Computed values

NaTlTa2O6 (space group Pnma) | r2SCANh | volume: 14.6 A^3/atom
CGe (space group P4<sub>2</sub>/mnm) | LAK | volume: 13.0 A^3/atom
Rb<sub>3</sub>S<sub>6</sub>Sn<sub>2</sub>U (space group C2/m) | r2SCAN+rVV10 | volume: 28.1 A^3/atom
BaSrPd10 (space group Pmmm) | DFT-r2SCAN | volume: 18.9 A^3/atom
1T-NbSe<sub>2</sub> (space group P-3m1), +0.75% strain applied along the [1-100] axis | r2SCAN+D3(BJ) | volume: 21.9 A^3/atom; vs experiment: unstrained NbSe2 (P-6m2): volume 22.24 Å³/atom (diffraction)
AgInSn<sub>2</sub> (space group P4/mmm) | WC | volume: 24.1 A^3/atom
ScRh6Al5 (space group Cmmm) | DFT-r2SCAN | volume: 13.7 A^3/atom
SrLa7Mn8O24 (space group Pm-3m) | r2SCAN+U | volume: 11.8 A^3/atom
Ir<sub>3</sub>La<sub>2</sub>Ru (space group P6<sub>3</sub>/mmc) | DFT-r2SCAN | volume: 19.0 A^3/atom
C<sub>2</sub>ScTa (space group Pmmn), -3% strain applied along the [100] axis | DFT-r2SCAN | volume: 11.5 A^3/atom
B<sub>3</sub>Re (space group R-3m), under biaxial strain of +1.5% in the (0001) plane | PET-MAD-S 1.6 (machine-learned potential) | volume: 9.1 A^3/atom
S<sub>4</sub>Sn<sub>2</sub>Th (space group P2/c) | HSE06+D3 | volume: 25.0 A^3/atom
AsMnORh (space group Pmmn), FM configuration | DFT-PBEsol | volume: 17.0 A^3/atom
AgBrCl<sub>3</sub>Na<sub>3</sub> (space group Pm-3m) | SevenNet-0 (machine-learned potential) | volume: 23.6 A^3/atom
RbTl2CdF5 (space group Immm) | DFT-r2SCAN | volume: 19.9 A^3/atom
Ag<sub>2</sub>Mg<sub>5</sub>Y (space group Immm) | DFT-r2SCAN | volume: 22.0 A^3/atom
GaIrMgTi (space group F-43m), +1% strain applied along the [111] axis | DFT-PBEsol | volume: 14.8 A^3/atom
Na<sub>4</sub>P<sub>2</sub>Se<sub>6</sub> (space group Cmce) | r2SCAN+rVV10 | volume: 25.5 A^3/atom
CSbZr<sub>2</sub> (space group P6<sub>3</sub>/mmc) | DFT (LDA) | volume: 17.2 A^3/atom
As<sub>3</sub>GeSi<sub>2</sub> (space group C2/m) | r2SCAN+rVV10 | volume: 23.2 A^3/atom
BaO<sub>8</sub>P<sub>2</sub>Tc (space group C2/m) | DFT-r2SCAN | volume: 13.9 A^3/atom
BaO<sub>2</sub>Zn (space group Cmcm), under biaxial strain of +1% in the (010) plane | DFT-PBEsol | volume: 15.3 A^3/atom; vs experiment: unstrained BaO2Zn (P3121): volume 17.00 Å³/atom (diffraction)
CoFeNi<sub>6</sub> (space group Cmcm), under biaxial strain of +0.5% in the (010) plane | MACE-MPA-0 (machine-learned potential) | volume: 11.1 A^3/atom
NiAuIn4 (space group P4/mmm) | WC | volume: 21.5 A^3/atom